First-principles data

| crystal | symmetry | case | functional | result | experimental value |
|---|---|---|---|---|---|
| monoclinic N$_{3}$PSi | P2$_{1}$, monoclinic | 600 K | r²SCAN | 50% thermal conductivity accumulation frequency 126 cm⁻¹; 90% thermal conductivity accumulation frequency 301 cm⁻¹ | - |
| cubic GaMn$_{3}$ | Fm$\bar{3}$m, cubic | - | r²SCAN | maximum local moment m$_{max}$ 3.78 μB; magnetization 0.76 T; absolute value of the spin polarization at E$_{F}$ 2 %; ferromagnetic stabilization energy relative to the lowest competing magnetic order -190 meV per magnetic atom | GaMn3 (I4/mmm): ordered moment 2 μB (powder, for Mn, neutron diffraction); GaMn3 (cubic D0_3, Fm-3m): saturation magnetisation 0.113 T (film, 300 K, on V-buffered MgO, possible atomic disorder) |